Calculated properties

an estimate of Ce³⁺'s light (PBEsol ΔSCF and a learned potential's force constants) gives cubic K2LiLuH6 (Fm-3m) (remark: in a strongly distorted host) an estimated ΔE_Stokes(Ce³⁺) of 0.42 eV and an estimated bandwidth of each component of the Ce³⁺ emission doublet at room temperature of 379 meV. an estimate of Ce³⁺'s light (r2SCAN+U ΔSCF and a learned potential's force constants) predicts that LaOBr (P4/nmm) has an estimated ΔE_Stokes(Ce³⁺) of 0.20 eV and an estimated bandwidth of each component of the Ce³⁺ emission doublet at room temperature of 183 meV. an estimate of Ce³⁺'s light (PBEsol ΔSCF and a learned potential's force constants) predicts that x-C2S (P21/c) has an estimated ΔE_Stokes(Ce³⁺) of 0.22 eV and an estimated bandwidth of each component of the Ce³⁺ emission doublet at room temperature of 190 meV. an estimate of Ce³⁺'s light (r2SCAN+U ΔSCF and a learned potential's force constants) gives orthorhombic Na2GdCl5 (Pnma) an estimated ΔE_Stokes(Ce³⁺) of 0.12 eV and an estimated bandwidth of each component of the Ce³⁺ emission doublet at room temperature of 133 meV.